Simulation summary

Calculations on cubic ordered W0.875Mo0.125 (Im-3m) with r2SCAN yield a mean linear thermal expansion (100 K) of 2.8 ppm/K, a mean linear thermal expansion (200 K) of 4.0 ppm/K, a mean linear thermal expansion (300 K) of 4.3 ppm/K, a mean linear thermal expansion (400 K) of 4.5 ppm/K, a mean linear thermal expansion (500 K) of 4.5 ppm/K and a mean linear thermal expansion (700 K) of 4.6 ppm/K.
With r2SCAN, we obtain for monoclinic beryllium diphosphide (C2/c) a mean linear thermal expansion (1000 K) of 7.7 ppm/K and a mean linear thermal expansion (1300 K) of 7.9 ppm/K.
With r2SCAN, we obtain for L12 Cu3Ag (Pm-3m) a mean linear thermal expansion (1000 K) of 17.7 ppm/K.
Calculations on Ti2GaC MAX phase with r2SCAN yield a mean linear thermal expansion (1000 K) of 8.9 ppm/K and a mean linear thermal expansion (1300 K) of 9.0 ppm/K.
With r2SCAN, we obtain for FeSi-type chromium monosilicide a mean linear thermal expansion (1000 K) of 10.5 ppm/K and a mean linear thermal expansion (1300 K) of 10.3 ppm/K.
With r2SCAN, we obtain for hexagonal yttrium indate (P63cm) a mean linear thermal expansion (100 K) of 2.3 ppm/K, a mean linear thermal expansion (200 K) of 5.3 ppm/K, a mean linear thermal expansion (300 K) of 6.8 ppm/K, a mean linear thermal expansion (400 K) of 7.5 ppm/K, a mean linear thermal expansion (500 K) of 7.8 ppm/K and a mean linear thermal expansion (700 K) of 8.2 ppm/K.
With r2SCAN, we obtain for triclinic ordered Hf0.5Ti0.5O2 (P-1) a mean linear thermal expansion (100 K) of 1.7 ppm/K, a mean linear thermal expansion (200 K) of 3.9 ppm/K, a mean linear thermal expansion (300 K) of 5.2 ppm/K, a mean linear thermal expansion (400 K) of 5.8 ppm/K, a mean linear thermal expansion (500 K) of 6.2 ppm/K and a mean linear thermal expansion (700 K) of 6.6 ppm/K.
Calculations on Sc5Ge3 (P63/mcm) with r2SCAN yield a mean linear thermal expansion (1000 K) of 11.8 ppm/K.
Calculations on hexagonal Sc2Al (P63/mmc) with r2SCAN yield a mean linear thermal expansion (100 K) of 6.4 ppm/K, a mean linear thermal expansion (200 K) of 9.7 ppm/K, a mean linear thermal expansion (300 K) of 10.7 ppm/K, a mean linear thermal expansion (400 K) of 11.0 ppm/K, a mean linear thermal expansion (500 K) of 11.2 ppm/K and a mean linear thermal expansion (700 K) of 11.4 ppm/K.
Calculations on LaYO3 (Ibca) with r2SCAN yield a mean linear thermal expansion (1000 K) of 8.5 ppm/K and a mean linear thermal expansion (1300 K) of 8.6 ppm/K.
Calculations on orthorhombic ordered Ga0.5Al0.5N (Pmc21) with r2SCAN yield a mean linear thermal expansion (1000 K) of 5.8 ppm/K and a mean linear thermal expansion (1300 K) of 5.9 ppm/K.
With r2SCAN, we obtain for rhombohedral MgAl10O16 (R3m) a mean linear thermal expansion (100 K) of 0.8 ppm/K, a mean linear thermal expansion (200 K) of 3.2 ppm/K, a mean linear thermal expansion (300 K) of 5.0 ppm/K, a mean linear thermal expansion (400 K) of 6.1 ppm/K, a mean linear thermal expansion (500 K) of 6.7 ppm/K and a mean linear thermal expansion (700 K) of 7.4 ppm/K.
With r2SCAN, we obtain for palladium a mean linear thermal expansion (1000 K) of 12.4 ppm/K and a mean linear thermal expansion (1300 K) of 12.4 ppm/K.
In experiments on BaY2O4 (Pnma), the linear thermal expansion coefficient is 10.8 10⁻⁶/K (polycrystal, 88% dense, 300 to 1000 K, dilatometry). Calculations on orthorhombic barium yttrium oxide (Pnma) with r2SCAN yield a mean linear thermal expansion (100 K) of 5.0 ppm/K, a mean linear thermal expansion (200 K) of 8.3 ppm/K, a mean linear thermal expansion (300 K) of 9.6 ppm/K, a mean linear thermal expansion (400 K) of 10.2 ppm/K, a mean linear thermal expansion (500 K) of 10.5 ppm/K and a mean linear thermal expansion (700 K) of 10.7 ppm/K.
In experiments on Cu3AsS4 (enargite, Pmn21), the linear thermal expansion coefficient is 3.2 10⁻⁶/K (300 K). With r2SCAN, we obtain for tetragonal Cu3AsS4 (I-42m) a mean linear thermal expansion (100 K) of 5.8 ppm/K, a mean linear thermal expansion (200 K) of 10.9 ppm/K, a mean linear thermal expansion (300 K) of 12.6 ppm/K, a mean linear thermal expansion (400 K) of 13.3 ppm/K, a mean linear thermal expansion (500 K) of 13.7 ppm/K and a mean linear thermal expansion (700 K) of 14.2 ppm/K.
With r2SCAN, we obtain for IrO2 (Pa-3) a mean linear thermal expansion (1000 K) of 5.5 ppm/K and a mean linear thermal expansion (1300 K) of 5.5 ppm/K.
With r2SCAN, we obtain for tetragonal SrPd2P2 (I4/mmm) a mean linear thermal expansion (100 K) of 13.8 ppm/K, a mean linear thermal expansion (200 K) of 17.5 ppm/K, a mean linear thermal expansion (300 K) of 18.6 ppm/K, a mean linear thermal expansion (400 K) of 19.0 ppm/K, a mean linear thermal expansion (500 K) of 19.3 ppm/K and a mean linear thermal expansion (700 K) of 19.5 ppm/K.
Calculations on tetragonal Gd2Mo2O7 (I41/a) with r2SCAN+U yield a mean linear thermal expansion (1000 K) of 10.7 ppm/K and a mean linear thermal expansion (1300 K) of 10.8 ppm/K.
With r2SCAN+U, we obtain for Y2CoMnO6 (P21/c) a mean linear thermal expansion (100 K) of 3.1 ppm/K, a mean linear thermal expansion (200 K) of 6.3 ppm/K, a mean linear thermal expansion (300 K) of 8.0 ppm/K, a mean linear thermal expansion (400 K) of 8.8 ppm/K, a mean linear thermal expansion (500 K) of 9.2 ppm/K and a mean linear thermal expansion (700 K) of 9.6 ppm/K.
Calculations on hexagonal Zr5Sb4 (P63/mcm) with r2SCAN yield a mean linear thermal expansion (1000 K) of 11.4 ppm/K.